Computed values

r2SCAN run on tetragonal KAg₂As (I4₁/amd) finished: calculated energy gap = 0.38 eV
G₀W₀@r2SCAN (with r2SCAN's spin-orbit coupling added) run on rhombohedral Cd₂ZnTeO₆ (R3) finished: calculated lowest direct energy gap at the G0W0 level including spin–orbit interaction = 2.94 eV, calculated energy of the minimum direct gap above E_g in G₀W₀ with SO coupling = 0.05 eV
r2SCAN run on orthorhombic Yb₃Ga₈ (Immm) finished: formation energy = -0.55 eV/atom
Boltzmann equation in PET-MAD, on a structure that the potential relaxed and DFT didn't run on orthorhombic LaLuSe₃ (Cmcm), temperature: 300 finished: mean phonon thermal conductivity κ_ph at 300 K from the Peierls-Boltzmann equation with a learned interatomic potential = 2.26 W/(m·K), lattice thermal conductivity (LTC) along the highest-LTC direction, MLFF-based BTE, 300 K = 3.02 W/(m·K), LTC in the most thermally resistive direction at 300 K from the phonon Boltzmann equation with MLIP force constants = 1.80 W/(m·K), ratio of largest to smallest principal lattice thermal conductivity at 300 K from the phonon Boltzmann equation with a machine-learnt potential = 1.67, direction-averaged LTC in the isotopically pure limit at 300 K (MLP-based phonon BTE) = 2.30 W/(m·K), MLIP-predicted mean relative line width of the phonon modes at 300 K from the Peierls-Boltzmann equation = 1.5 %
HSE06+D3 run on Zn2SeBr2 (I-4m2) finished: volume = 25.8 Å3/atom
r2SCAN+U run on Hg2Ni3F15 (P1) finished: magnetic moment = 0.15 μB/atom
HSE06 run on cubic ordered Rb₀.₅Na₀.₅MgH₃ (Fm3̄m) finished: calculated energy gap = 3.62 eV
r2SCAN run on orthorhombic Pt₃GeSi₅ (Imm2) finished: volume = 16.4 Å3/atom
r2SCAN+rVV10 run on monoclinic Li₄CaSn₄Te₇ (P2₁/m) finished: frequency of the lowest Γ-point optical mode = 22 cm-1, highest zone-centre phonon wavenumber with the longitudinal-optical (LO) correction = 384 cm-1
PBE0 run on rhombohedral ordered In₀.₇₅Ga₀.₂₅N (R3̄m) finished: calculated energy gap = 1.92 eV
MACE-MPA-0 (machine-learned potential) run on purple plague (gold dialuminide), at 7.5 GPa finished: volume = 17.5 Å3/atom [measured: AuAl2 (Fm-3m) at ambient pressure: volume = 18.00 Å³/atom (diffraction)]
WC run on trigonal HfTi₂C₃ (P3̄m1) finished: density of states within about 0.2 eV of the Fermi energy = 0.149 states/eV per atom
LDA run on AgCd (Pm-3m), -2.4% uniaxial strain along [111] finished: volume = 16.9 Å3/atom [measured: unstrained AgCd (Pm-3m): volume = 18.46 Å³/atom (diffraction)]
PBE run on cubic CaLaTl₂ (Fm3̄m) finished: magnetic moment = 0.00 μB/atom
PBE run on tetragonal Ta₂WB₂ (P4/mbm) finished: volume = 12.3 Å3/atom
r2SCAN run on rhombohedral SrAl₂ThO₆ (R32) finished: calculated density = 7.26 g/cm³, atomization energy per atom = 6.73 eV/atom